First-principles data

According to DFT-r2SCAN, IrGe (Pnma) has a hull distance of 0.0 meV atom⁻¹, a cohesive energy (E_coh) of 5.84 eV/atom, an electronic DOS g(E_F) of 0.51 per eV per atom, a bare Sommerfeld coefficient of 2.42 mJ/(mol K²), a ρ_calc of 14.08 g/cc and a formation enthalpy with spin-orbit coupling of -0.311 eV/atom. When it is measured, the Sommerfeld coefficient is 3.52 mJ/(mol K²) (below 6 K, from the heat capacity, on a polycrystal) and the formation enthalpy is -66.2 kJ/mol, or -0.343 eV per atom (by direct synthesis calorimetry).

According to DFT-r2SCAN, Sr2NiSi3 (Fmmm) has a hull distance of 5 meV atom⁻¹, a cohesive energy (E_coh) of 4.27 eV/atom, an electronic DOS g(E_F) of 0.40 per eV per atom, a bare Sommerfeld coefficient of 5.64 mJ/(mol K²) and a ρ_calc of 3.97 g/cc.

According to DFT-r2SCAN, ScMgGe (P-62m) has a hull distance of 62 meV atom⁻¹, a cohesive energy (E_coh) of 3.79 eV/atom, an electronic DOS g(E_F) of 0.34 per eV per atom, a bare Sommerfeld coefficient of 2.40 mJ/(mol K²) and a ρ_calc of 4.00 g/cc.

According to DFT-r2SCAN, Ra2AmReO6 (Fm-3m) has a hull distance of 0.0 meV atom⁻¹, a cohesive energy (E_coh) of 5.66 eV/atom, an electronic DOS g(E_F) of 0.23 per eV per atom, a bare Sommerfeld coefficient of 5.4 mJ/(mol K²), a ρ_calc of 10.3 g/cc and a formation enthalpy with spin-orbit coupling of -2.691 eV/atom.

According to r2SCAN+U+rVV10, Ag3CrCl7 (Cm) has a hull distance of 79 meV atom⁻¹, an electronic DOS g(E_F) of 0.42 per eV per atom, a bare Sommerfeld coefficient of 11.0 mJ/(mol K²) and a ρ_calc of 3.94 g/cc.

At the DFT-r2SCAN level, HfTaMo4 (Cmmm) shows a hull distance of 33 meV atom⁻¹, a cohesive energy (E_coh) of 6.28 eV/atom, an electronic DOS g(E_F) of 0.48 per eV per atom, a bare Sommerfeld coefficient of 6.78 mJ/(mol K²), a ρ_calc of 12.29 g/cc and a formation enthalpy with spin-orbit coupling of -0.145 eV/atom.

At the DFT-r2SCAN level, FeNi5Zn4 (P4/mmm) shows a hull distance of 14 meV atom⁻¹, a cohesive energy (E_coh) of 3.59 eV/atom, an electronic DOS g(E_F) of 0.35 per eV per atom, a bare Sommerfeld coefficient of 8.2 mJ/(mol K²) and a ρ_calc of 8.78 g/cc.

According to DFT-r2SCAN, Mn11Si5 (Pm-3m) has a hull distance of 129 meV atom⁻¹, a cohesive energy (E_coh) of 3.88 eV/atom, an electronic DOS g(E_F) of 0.54 per eV per atom, a bare Sommerfeld coefficient of 20.2 mJ/(mol K²) and a ρ_calc of 6.96 g/cc.